Task: estimate the a learned potential, at 300 K with vibrations, on a structure that the potential relaxed and DFT didn't result for BaPd5P3 [No. 63].
Answer: V(300 K) from an ML potential including phonons 17.22 Å3/atom

Measurements on FeOCl (Pmmn) find a band gap of 1.9 eV.
Q: What does r²SCAN+U give for iron oxychloride [No. 109]?
A: The calculated energy gap is 2.06 eV.

Q: What does r²SCAN+rVV10 give for Au3InSb2 [P63/mmc]?
A: The average volume per atom is 22.8 Å3/atom.

Task: estimate the PBE+D3(BJ) result for a sheet of MoReS4 [Cm] (1 layer).
Answer: energy of cleavage 0.58 J/m^2

Q: What does r²SCAN give for Li5Mn2CoP2H4 [No. 69]?
A: The net magnetic moment μ is 0.00 μB per atom.

Task: estimate the r²SCAN result for RuNiGe2 [No. 31] (-1% biaxial strain in the (010) plane).
Answer: cell length a 3.134 angstrom, lattice parameter b 5.642 angstrom, c 6.308 angstrom, density 9.082 g/cm3, mean nearest-neighbour (NN) spacing 2.397 angstrom and minimum distance from Ni to its nearest neighbors 2.407 angstrom

Q: What does PET-MAD-S 1.6 (machine-learned potential) give for Hf2TiZrN4 [I-4m2]?
A: The lowest ω_opt(Γ) (< 0 if imaginary) is 126.8 cm⁻¹.

Q: What does phonons alone in PBEsol, at 300 K give for Lu2RhIr [Fm-3m]?
A: The electron mean free path at room temperature is 44.7 nm.

Task: estimate the GGA-PBE result for K4Na4SiGe3As8 [No. 5].
Answer: average volume per atom 28.9 Å3/atom

Task: estimate the HSE result for Na2TiSe2S [No. 59].
Answer: calculated E_g^dir 2.18 eV

Q: What does MACE-MPA-0 (machine-learned potential) give for MoTiN2 [No. 187]?
A: The G_H is 132.6 GPa, the Hill-averaged Young's modulus is 341.1 GPa, the elastic stiffness coefficient c11 is 533.6 GPa, the elastic stiffness coefficient c12 is 192.4 GPa, the elastic stiffness coefficient c13 is 160.3 GPa and the elastic stiffness coefficient c33 is 358.5 GPa.

Task: estimate the PET-MAD-S 1.6 (machine-learned potential) result for ScInAl2N4 [No. 160].
Answer: lowest ω_opt(Γ) (< 0 if imaginary) 132.9 cm⁻¹

Q: What does r²SCAN+rVV10 give for KAg3HgS3 [No. 188]?
A: The density is 5.77 g/cm3, the energy relative to competing phases is 53 meV atom⁻¹ and the cohesion energy is 2.94 eV per atom.

Task: estimate the r²SCAN result for rutile germanium dioxide [No. 136] (+0.5% biaxial strain in the (001) plane).
Answer: energy relative to the unstrained structure 0.483 meV atom⁻¹ and direction-averaged in-plane stress σ_ip (positive for tension) 2.090 GPa

Task: estimate the r²SCAN result for PdPtSi [I-4m2].
Answer: net magnetic moment μ 0.00 μB per atom

Q: What does GGA-PBEsol give for IrCo2Ni [No. 166] (on the lattice of FeCo2Ni)?
A: The electronic DOS in a window of about ±0.2 eV centered on the Fermi energy is 1.403 states/eV per atom, the ⟨v_F⟩ is 2.892 10⁵ m/s, the spin polarization around the Fermi energy is -26.19 % and the maximum local spin moment is 1.570 μB.

Q: What does GGA-PBEsol give for SrCaFe4As4 [Cmmm]?
A: The electronic DOS in a window of about ±0.4 eV centered on the Fermi energy is 0.665 states/eV per atom, the G_H is 59.78 GPa, the Hill-averaged Young's modulus is 146.8 GPa, the highest Γ-point phonon frequency of the simulation cell is 329.2 cm⁻¹, the mixing energy relative to SrFe2As2 and CaFe2As2 in the I4/mmm structure is 9.311 meV atom⁻¹ and the VRH Poisson's ratio is 0.228.

When GeBi2Te4 (R-3m) is measured, the volume is 29.61 Å³/atom (diffraction).
Q: What does r²SCAN+rVV10 give for GeBi2Te4 [No. 166]?
A: The average volume per atom is 32.5 Å3/atom.

Task: estimate the WC result for beta-lanthanum (+2% biaxial strain in the (001) plane, other dimensions held).
Answer: electronic DOS in a window of about ±0.2 eV centered on the Fermi energy 1.847 states/eV per atom and ⟨v_F⟩ 4.414 10⁵ m/s

Task: estimate the GGA-PBE result for CrB-type strontium monogermanide [No. 63].
Answer: density 4.54 g/cm3, energy relative to competing phases -44 meV atom⁻¹, cohesion energy 3.30 eV per atom and D(E_F) 0.34 per eV per atom

Q: What does r²SCAN give for Ca2Pd2Al [No. 15]?
A: The average volume per atom is 21.7 Å3/atom.

Q: What does r²SCAN+rVV10 give for AgIn5Po8 [No. 5] (no spin)?
A: The average volume per atom is 37.5 Å3/atom.

Task: estimate the PBEsol+D3(BJ) result for zincblende boron phosphide [No. 216] (-1.5% uniaxial strain along [110], other dimensions held).
Answer: energy relative to the unstrained structure 3.503 meV atom⁻¹ and axial stress under uniaxial loading (tensile positive) -6.486 GPa

Q: What does PBE, unrelaxed give for Na2Mn2OSe2 [No. 139]?
A: The mean altermagnetic splitting ⟨ΔE⟩ (GGA-PBE) is 0.551 eV, the maximum altermagnetic spin splitting (PBE) is 1.37 eV and the maximum site-resolved magnetic moment calculated with PBE is 3.76 μB.